crystal; space group; case; functional; remark; result; experiment
monoclinic Fe6PtPd; Cm, no. 8; -; MACE-MPA-0 (machine-learned potential); -; formation energy 0.00 eV atom⁻¹; -
CdAl4As4Se; R3m; -; r²SCAN+rVV10 with independent particles and HSE06's gap, where absorption reaches 1 per μm; by direct transitions alone, 0.32 eV above the indirect gap; photon energy at α = 1 × 10⁴ cm⁻¹ 2.54 eV; -
C5H3CuN5O2; C2/c; -; r²SCAN+rVV10; -; "Néel temperature 11 K; MFA critical temperature Tc 32 K; Weiss temperature θW -1.4 K; magnon bandwidth W 25 meV; maximum magnon propagation speed 6.5 km s⁻¹; lowest magnon velocity 0.55 km s⁻¹"; -
monoclinic ZrTe3 (zirconium tritelluride); P2_1/m, no. 11; -; r²SCAN+rVV10; -; "ω_max 219 1/cm; mean phonon frequency 117 1/cm; Debye temperature from the mean phonon frequency 224 K; largest phonon DOS gap 0 1/cm; zero-point vibrational energy (ZPVE) 21.8 meV per atom; isochoric specific heat capacity (298 K) 0.204 kJ/(kg K)"; -
α-beryllium oxide; -; pair made of a B-for-Be substitution and interstitial H; HSE06; -; "transition level (2+/0) above Ev 4.51 eV; transition level (2+/0) below Ec 5.07 eV; transition level (0/2−) above Ev 7.59 eV; transition level (0/2−) below Ec 1.98 eV"; -
Ba4SrBr10; I4/m; -; r²SCAN+rVV10; -; "Sr NQCC (absolute value) 0.073 MHz; Sr NQR frequency ν_NQR (highest line) 0.012 MHz"; -
Sc2ZnN; P63/mmc; -; PBEsol; -; "theoretical density 4.56 g/cm3; E_compound − E_competing phases 139 meV per atom; electronic density of states at the Fermi level N(EF) 0.97 per eV per atom"; -
NiAs-type PtPb; -; -; r²SCAN+D4; -; atomic volume 22.1 Å³/atom; volume 21.49 Å³/atom (diffraction)
tetragonal CaIr3Ga4; P4/mmm, no. 123; -; r2SCAN; -; DOS at the Fermi level 0.44 per eV per atom; -
orthorhombic Ti3Sn; -; -; PBEsol; -; minimum optical phonon frequency ω_min at the Γ point (imaginary modes negative) 89.08 1/cm; -
TlNdSe2; R-3m; holes; r²SCAN + SOC; -; "thermoelectric power (TEP) at 900 K with doping of 1e+18 per cubic centimetre 486 μV/K; thermoelectric power (TEP) at 900 K with doping of 1e+19 per cubic centimetre 292 μV/K; thermoelectric power (TEP) at 900 K with doping of 1e+20 per cubic centimetre 128 μV/K"; -
LiO3; Imm2; -; r2SCAN; -; "E above hull 118 meV per atom; cohesive energy Ec 3.18 eV atom⁻¹; theoretical density 2.35 g/cm3"; -